First-principles data

We ran r2SCAN meta-GGA on Ca2Mg5As3N2 (I4/mmm) (remark: metallic, and in good metals electrons carry most of the heat) and found that its B/G ratio is 1.47, its vl is 6.37 km/s, its sound velocity vT (shear mode) is 3.80 km/s, its average sound speed v_avg is 4.21 km/s, its Debye temperature is 482 K and its κL,min is 1.2 W m-1 K-1.

When a (101)-oriented surface of Nb2Pt (I4/mcm) (film thickness 10.0 Å) is calculated with r2SCAN meta-GGA, the E_surf is 2.48 J/m^2.

We ran r²SCAN+U on TiV3Sb2(PO4)6 (P1) and found that its second-order elastic constant C11 is 183 GPa, its second-order elastic constant C12 is 77.6 GPa, its second-order elastic constant C13 is 49.8 GPa, its second-order elastic constant C22 is 185 GPa, its second-order elastic constant C23 is 54.1 GPa and its second-order elastic constant C33 is 85.5 GPa.

We ran r²SCAN with HSE06 band edges on a P vacancy defect in La2AgP2O (C2/m) (Wyckoff position 4i (0.45, 0, 0.55), at the chemical potential limit that most favours the defect) and found that its energy of formation for net charge +1 with the electron chemical potential at the VBM is 1.11 eV and its energy of formation for net charge 0 with the electron chemical potential at the VBM is 1.68 eV.

We ran r²SCAN+rVV10 on P4/mbm Hf3Si2(100) on I4/mmm ZrH2(101) and found that its interface separation energy is 2.55 J/m^2, its minimum distance across the interface d_min is 2.01 Å and its contact potential difference Φ(Hf3Si2) − Φ(ZrH2) is 0.15 eV.

When Sc2TeS (P63/mmc) (-3.6% (0001) biaxial strain) is calculated with GGA-PBEsol, the V/N is 19.4 Å³/atom.

When LaNi (Cmcm) is measured, a = 3.907, b = 10.81, c = 4.396 Å (on the paper's own axes). We ran GGA-PBEsol on LaNi (Cmcm) and found that its ρ_calc is 7.574 g cm⁻³, its mean distance to the closest neighbouring atom is 2.801 Å, its a-axis lattice constant is 3.787 Å, its lattice constant b is 10.68 Å, its c-axis length is 4.284 Å and its average of the 7 shortest interatomic distances from the La site is 2.955 Å.

We ran r2SCAN meta-GGA on LaScPt2Ge2 (P-3m1) and found that its second-order elastic constant C11 is 243 GPa, its second-order elastic constant C12 is 115 GPa, its second-order elastic constant C13 is 64.6 GPa, its second-order elastic constant C33 is 166 GPa, its second-order elastic constant C44 is 46.6 GPa and its second-order elastic constant C14 is 13.7 GPa.

When Nb2WS5Se (Cm) is calculated with PET-OMAD-S (machine-learned potential) (remark: doubtful: it includes the strain energy of another functional's geometry), the formation enthalpy is -1.02 eV/atom.

We ran r²SCAN with HSE06 band edges on a F interstitial in Ba2WO3F4 (Cc) (at the allowed chemical potentials that minimize its formation energy) and found that its energy of formation for net charge 0 with the electron chemical potential at the VBM is 2.69 eV and its energy of formation for net charge -1 with the electron chemical potential at the VBM is 4.47 eV.

When ScHf3C2Te2 (P-6m2) is calculated with MS2 (remark: doubtful: it includes the strain energy of another functional's geometry), the energy difference ΔE with respect to the P3m1 ordered configuration is -0.711 meV atom⁻¹.

Experiment gives CuInS2 (I-42d) a bulk modulus of 71.1 GPa (chalcopyrite). When chalcopyrite CuInS2 (I-42d) is calculated with r2SCAN meta-GGA, the bulk elastic modulus is 74 GPa.

We ran GFN1-xTB (tight binding) on In4GaP4As (Imm2) and found that its Voigt–Reuss–Hill shear modulus is 24.84 GPa, its E_Hill is 66.31 GPa, its Hill-averaged Poisson ratio is 0.335, its empirical-model Hv is 3.751 GPa, its longitudinal wave speed cL in a polycrystal is 4.614 km/s and its vt (polycrystal) is 2.301 km/s.

We ran r2SCAN meta-GGA on Li4SrIn8 (I4/mmm) and found that its reflection dip wavelength λ_dip is 510 nm and its reflectivity at the dip is 69 %.

We ran r²SCAN+rVV10 on BiAuS2 (Cm) and found that its E_hull is 69 meV atom⁻¹, its cohesive energy Ec is 3.37 eV/atom, its ρ_calc is 8.03 g cm⁻³ and its spin-orbit-corrected formation energy per atom is -0.162 eV/atom.

When Zn3S2Se (P63mc) (2 GPa) is calculated with Stillinger-Weber (force field), the V/N is 20.4 Å³/atom.

When an O vacancy defect in orthorhombic PbZrO3 (4e site (0, 0, 0.3)) is calculated with r²SCAN with HSE06 band edges (remark: further charges may be stable), the E_ZPL (hole capture, initial charge 0) is 2.65 eV, the relaxation energy E_rel (hole capture, initial charge 0) is 0.80 eV, the avg. phonon energy (h⁺ capture at q = 0) is 41 meV, the classical energy barrier for hole capture by multiphonon emission at charge 0 is 1.06 eV, the Eem (radiative h⁺ capture, initial charge 0) is 1.85 eV and the emission linewidth at room temperature for hole capture by the 0 charge state is 0.52 eV.

When the (311) surface of purple plague (AuAl2) (Fm-3m) (16.3 Å film) is calculated with vdW-DF2, the work function is 4.82 eV.

We ran r²SCAN+rVV10 on Rb3Pb2US6 (C2/m) and found that its U-site μ_spin magnitude (incl. SOC) is 1.10 μ_B and its total spin moment M_spin with spin–orbit coupling (SOC) is 0.93 μB per formula unit.

We ran r²SCAN+rVV10 on BaAu2Br8 (I422) and found that its E_hull is 25 meV atom⁻¹, its cohesive energy Ec is 2.77 eV/atom, its ρ_calc is 5.37 g cm⁻³ and its spin-orbit-corrected formation energy per atom is -0.798 eV/atom.

We ran r²SCAN+rVV10 on C11H17N3O3 (Pc) and found that its energy spacing of the two uppermost valence bands is 0.00 eV.

When K2ZnP4O12 (Cc) is calculated with r2SCAN meta-GGA, the ε∞ is 2.44, the ionic contribution to the dielectric constant is 4.82, the refractive index (RI) is 1.56, the double refraction is 0.009, the below-gap reflectance is 0.048 and the high-frequency polarizability α∞ is 20.1 Å³ per formula unit.

When Sc3Co4Pd2In2Sn (Immm) is calculated with r2SCAN meta-GGA, the formation enthalpy is -0.48 eV/atom.

We ran r2SCAN meta-GGA on a (11-21)-oriented surface of Mg2Ni3Zn (P63/mmc) (NSP calculation) and found that its E_surf is 1.68 J/m^2.

When Ga2Se2S (Cm) is calculated with HSE06 hybrid DFT, the V/N is 26.9 Å³/atom.

When CuO (P42/mmc) is calculated with r2SCAN meta-GGA, the mean Cu on-site force constant is 229 N/m and the mean O on-site force constant is 206 N/m.

We ran HSE06 hybrid DFT on BaYCuTeS2 (Cmcm) and found that its computed smallest valence-to-conduction band separation at the same k-point is 1.49 eV, its computed band gap in the presence of spin-orbit coupling is 1.33 eV and its computed minimum vertical band gap in the presence of SOC is 1.41 eV.

When Au2CuSn (Fm-3m) is calculated with PBEsol+SOC, the near-Fermi-level density of states (DOS, window half-width ≈ 0.2 eV) is 0.274 states/eV per atom and the average vF is 8.752 10⁵ m/s.

When HgGa2Se2 (R-3m) is calculated with HSE06+SOC, the intrinsic σ/τ along the a axis at 900 K is 0.00019 ×10¹⁸ per Ω m s and the intrinsic σ/τ along c at 900 K is 0.00041 ×10¹⁸ per Ω m s.

When Sc4Pd2ZnAl (R-3m) is calculated with r2SCAN meta-GGA, the 3d-projected electron count per Sc site in the occupied bands is 1.9, the occupied Sc 3d band centre relative to EF is -1.99 eV, the 4d-projected electron count per Pd site in the occupied bands is 9.2, the occupied Pd 4d band centre relative to EF is -3.59 eV, the 3d-projected electron count per Zn site in the occupied bands is 9.9 and the occupied Zn 3d band centre relative to EF is -7.45 eV.

We ran r²SCAN+U on Cs2Mn(SeO4)2·6H2O (P21/c) and found that its zz component of the Cs electric-field-gradient tensor in its principal axis system is 3.32 ×10²¹ V/m², its asymmetry parameter of the electric field gradient at Cs is 0.46, its unsigned quadrupole coupling constant (QCC) of Cs is 0.276 MHz, its highest Cs NQR frequency is 0.058 MHz, its zz component of the Mn electric-field-gradient tensor in its principal axis system is -2.39 ×10²¹ V/m² and its asymmetry parameter of the electric field gradient at Mn is 0.54.

When Ba4N2HCl (R-3m) is calculated with PET-MAD-S 1.6 (machine-learned potential), the lowest zone-center optical phonon frequency (negative if imaginary) is 31.14 cm^-1.